First-principles data

Compound & Space group & Case & Method & Remark & Result & observed \\
\hline
FeNbO₄ & I4̄m2, #119 & - & r2SCAN+U & - & V/N 12.4 Å^3/atom & FeNbO4 (P2/c): volume = 10.82 Å³/atom (diffraction) \\
Sr4Te3 & R-3m & at 2 GPa & PET-OMat-S+D3(BJ) (machine-learned potential) & - & lowest ω_opt(Γ) (< 0 if imaginary) 44.56 cm⁻¹ & - \\
SrTiN₂(001) on a cubic CdS(100) substrate & - & - & r2SCAN+rVV10 with HSE06 band edges & - & hole barrier from SrTiN₂ into CdS 1.35 eV; electron barrier from CdS into SrTiN₂ 1.16 eV & - \\
C6H5N2O6Rb & P21/c & - & r2SCAN+rVV10 shifted to the HSE06 gap & - & calculated energy difference ΔE (absorption onset minus band gap) 0.01 eV; direct optical absorption onset E_onset at 10 μm⁻¹ 2.92 eV; optical absorption coefficient for vertical transitions at a wavelength of 589 nm 0.00 per μm; ideal solar cell efficiency η (thickness L = 0.5 μm, direct absorption) 5.6 % & - \\
NaCl-type CsH(100) & - & CsH termination above CsH, from the bulk band edges & r2SCAN+rVV10 & - & conduction band minimum below the vacuum level 0.83 eV & - \\
BaGa₂SiSe₆ & P1, #1 & - & r2SCAN+rVV10 and r2SCAN & signs depend on the cell's orientation & piezoelectric charge constant (d21) 1.7 pC/N; piezoelectric charge constant (d22) -5.0 pC/N; piezoelectric charge constant (d23) 0.2 pC/N; piezoelectric charge constant (d24) -4.1 pC/N; piezoelectric charge constant (d25) -9.8 pC/N; piezoelectric charge constant (d26) -4.4 pC/N & - \\
MgTaCoIr & F-43m & (110) surface, ending in MgTaCoIr over MgTaCoIr & r²SCAN & - & outward displacement of the outermost Mg atoms relative to the slab centre 0.36 Å; outward displacement of the outermost Ta atoms relative to the slab centre -0.13 Å; outward displacement of the outermost Ir atoms relative to the slab centre -0.13 Å; outward displacement of the outermost Co atoms relative to the slab centre -0.15 Å & - \\
LaNiAl6 & P4/mmm & - & r²SCAN & - & lanthanum 5d occupation number per atom 2.3; lanthanum 5d band centre (filled states only, Fermi level at zero) -2.49 eV; lanthanum 4f occupation number per atom 0.2; lanthanum 4f band centre (filled states only, Fermi level at zero) -1.48 eV; nickel 3d occupation number per atom 8.9; nickel 3d band centre (filled states only, Fermi level at zero) -2.47 eV & - \\
NpTi₄S₈ & R3̄m, #166 & - & r²SCAN & - & calculated E_g (with SOC) 0.00 eV & - \\
C7H17NaO10 & P21 & - & r2SCAN+rVV10 & - & stiffness coefficient c11 33.7 GPa; stiffness coefficient c12 25.8 GPa; stiffness coefficient c13 18.2 GPa; stiffness coefficient c22 40.1 GPa; stiffness coefficient c23 12.1 GPa; stiffness coefficient c33 36.4 GPa & - \\
Nb₃Mo₂ & I4/mmm, #139 & - & r²SCAN & - & absorption cross section per unit volume of a small sphere in water from 400 to 700 nm 11 μm²/μm³; absorption cross section per unit volume of a small sphere in water from 700 to 1350 nm 4.1 μm²/μm³ & - \\
Mg₃MoN₄ & C2/m, #12 & - & HSE & - & high-frequency dielectric constant ε_∞ 5.08; n 2.25; birefringence δ 0.084; reflectance R (hν < E_g) 0.148; electronic polarisability 13.4 Å³ per formula unit & - \\
K₂AlCl₄F & P4/mmm, #123 & - & r2SCAN+rVV10 shifted to the HSE06 gap & - & index of refraction at 589 nm for light polarized perpendicular to the c-axis 1.63; index of refraction along c at a wavelength of 589 nm 1.57 & - \\
Ba₃Sc₂HfO₉(101̄0) & P3̄m1, #164 & a half-occupied layer of O termination above BaScO, 2 O and BaHfO & r²SCAN & - & mean surface energy γ 1.01 J/m²; mean tensile surface stress averaged over in-plane directions 0.0 N/m & - \\
HfTi2Zn9 & R-3m & - & r²SCAN & - & resistivity × MFP, worst axis 25.9 ×10⁻¹⁶ Ω m² & - \\
Ti₂NbSi₂ & P4/mbm, #127 & - & r²SCAN & metallic, and in good metals electrons carry most of the heat & electronic thermal conductivity from the Wiedemann–Franz law at 300 K 38 W/(m·K); B/G 1.52; compressional wave velocity 7.69 km s⁻¹; transverse acoustic velocity 4.55 km s⁻¹; average sound velocity 5.04 km s⁻¹; Debye temperature θ_D 604 K; κ_L,min 1.5 W/(m·K) & - \\
MgCdSn₂P₄ & I4̄, #82 & - & a model fitted to full electron-phonon transport (PBEsol, on bands fitted to HSE06's, with spin-orbit coupling) & - & optimised power factor S²σ for hole doping (directional mean, model calibrated on full matrix elements) 18 μW/(cm K²) & - \\
ZnSe & - & - & r²SCAN & - & V/N 22.7 Å^3/atom & volume = 22.55 Å³/atom (diffraction) \\
Zn2AsBr & I-42d & - & optPBE-vdW & - & C13 28.62 GPa; C33 55.44 GPa; C44 14.19 GPa; Poisson's ratio ν_H in the Hill approximation 0.339; v_L (polycrystal) 3.405 km s⁻¹; transverse sound velocity v_t of the polycrystalline aggregate 1.679 km s⁻¹ & - \\
TaRh₅ & Cmmm, #65 & - & r²SCAN & metallic, and in good metals electrons carry most of the heat & B/G 1.84; compressional wave velocity 5.94 km s⁻¹; transverse acoustic velocity 3.33 km s⁻¹; average sound velocity 3.71 km s⁻¹; Debye temperature θ_D 456 K; κ_L,min 1.2 W/(m·K) & - \\
LaAgTi2O6 & R32 & - & r²SCAN & - & calculated E_g^dir 1.82 eV & - \\
CrRhPtPd & P4mm & - & GGA-PBEsol & - & electronic density of states near the Fermi level (within about 0.4 eV) 0.974 states/eV per atom; largest single-site spin moment (m_max) 1.530 μB & - \\
TiNbAlN & P6̄m2, #187 & - & MS2 & - & formation energy per atom -1.03 eV atom⁻¹ & - \\
Hf4FeP & P4/mcc & - & r²SCAN & - & absolute value of the spin moment μ_S at the Fe site (SOC included) 1.98 μB; net μ_spin (SOC) 0.97 μB per formula unit & - \\